Calculated properties

| Formula | Symmetry | System | Method | Remark | Result | experiment |
|---|---|---|---|---|---|---|
| Al2Ti6C | Fm-3m, No. 225 | - | r2SCAN meta-GGA | - | σ_abs/V for a small spherical nanoparticle in water at λ = 400–700 nm 14 μm²/μm³; σ_abs/V for a small spherical nanoparticle in water at λ = 700–1350 nm 5.4 μm²/μm³ | - |
| NaCl-type HgSe | - | ISPIN = 1 | r2SCAN+rVV10 | - | ΔE_f -0.14 eV/atom | HgSe (F-43m): formation enthalpy = -46 kJ/mol (298 K, thermochemical tables) |
| MgCr7S12O48 | P1, No. 1 | - | r2SCAN+U | - | net magnetization 0.28 T; spin polarisation at the Fermi level 100 % | - |
| RbNdSe2(10-14) deposited on rhombohedral Al2O3(11-23) | - | - | r2SCAN+rVV10 | - | ideal work of separation 1.39 J m⁻²; smallest cross-interface atomic separation 2.36 Å; interfacial dipole -0.382 eV | - |
| amorphous indium-germanium-tellurium-selenium (6 at.% In, 9 at.% Ge, 19 at.% Te and 66 at.% Se) | - | - | r2SCAN with HSE06's shift | a learned potential made the glass | n(1550 nm) 3.083 | - |
| ZnCdCs2F6 | Fm-3m, No. 225 | - | r2SCAN meta-GGA | - | DOS effective mass m_d* of the conduction band 0.44 mₑ; N_c at 300 K 7.2e+18 cm⁻³; splitting between the lowest and second-lowest conduction bands 3.77 eV; effective hole mass 1.3 mₑ; density-of-states mass m_d* for holes 7.9 mₑ; N_V (300 K) 5.6e+20 cm⁻³ | - |
| GaAl3PSb3 | Pm, No. 6 | - | r2SCAN meta-GGA | - | ΔE_f -0.28 eV/atom | - |
| PuLiAs2 | P21/m, No. 11 | - | r2SCAN meta-GGA | - | mass per unit volume 8.16 g/cm3; energy relative to competing phases -3 meV/atom; cohesion energy 3.65 eV/atom; DOS at E_F 0.13 per eV per atom | - |